{"formula": "Pd6PtIn2", "sg": "Fmmm", "xc": "r2SCAN", "states at the Fermi level per eV per atom of its element (Pd 4d)": 0.38, "states at the Fermi level per eV per atom of its element (Pt 5d)": 0.55, "states at the Fermi level per eV per atom of its element (In 5s)": 0.11, "states at the Fermi level per eV per atom of its element (In 5p)": 0.20}
{"formula": "H4 K1 Mg1 Rb1", "sg": "Cmcm", "xc": "r2SCAN", "distance to the next valence band [eV]": 0.00}
{"formula": "B3 V1 W1", "sg": "Cmcm", "xc": "r2SCAN", "mean Bader charge (V) [e]": 1.32, "mean Bader charge (W) [e]": 0.77, "mean Bader charge (B) [e]": -0.70}
{"formula": "Cs2 H5 Rb3", "sg": "C2/m", "xc": "r2SCAN", "theoretical smallest direct gap [eV]": 3.092}
{"formula": "Co1 In1 Mn2", "sg": "F-43m", "case": "under biaxial strain of -1.2% in the (001) plane", "xc": "SOGGA", "remark": "doubtful", "magnetic moment [μB/atom]": 0.5, "measured": "unstrained Co1 In1 Mn2 (F-43m): saturation moment per atom = 0.475 μB (polycrystal, 5 K, SQUID)"}
{"formula": "InAlP2", "sg": "I-42d", "case": "C on P's site", "xc": "HSE06", "transition level above valence band (0/-1) [eV]": 0.05, "transition level below conduction band (0/-1) [eV]": 2.30}
{"formula": "AgGeO3", "sg": "Pmma", "xc": "r²SCAN+rVV10", "shear modulus [GPa]": 29.6, "Young's modulus [GPa]": 74.3, "Poisson ratio": 0.25, "density [g/cm³]": 5.94, "hydrostatic bulk modulus [GPa]": 29.7, "universal anisotropy index": 8.6}
{"formula": "Fe1 Ni1 Sb6", "sg": "Pn-3", "xc": "r²SCANh", "volume [Å³/atom]": 23}
{"formula": "La4Ir2Sn3Ge2", "sg": "C2/m", "xc": "r2SCAN", "states at Fermi level with spin-orbit coupling [per eV per atom]": 0.62}
{"formula": "Ba1 Li2 O7 P2", "sg": "C2/c", "xc": "r2SCAN", "field gradient Vzz (Ba) [×10²¹ V/m²]": -10.5, "field gradient's asymmetry (Ba)": 0.61, "quadrupole coupling size (Ba) [MHz]": 60.0, "highest NQR line (Ba) [MHz]": 31.8}
{"formula": "Ba1 Pd1 Si1", "sg": "P2₁3", "case": "neutral vacancy on the Ba sublattice, Ba-rich conditions", "xc": "r2SCAN", "formation energy [eV]": 3.3}
{"formula": "Al2 Si1", "sg": "P-3m1", "xc": "r²SCAN+D3(BJ)", "volume [Å³/atom]": 18}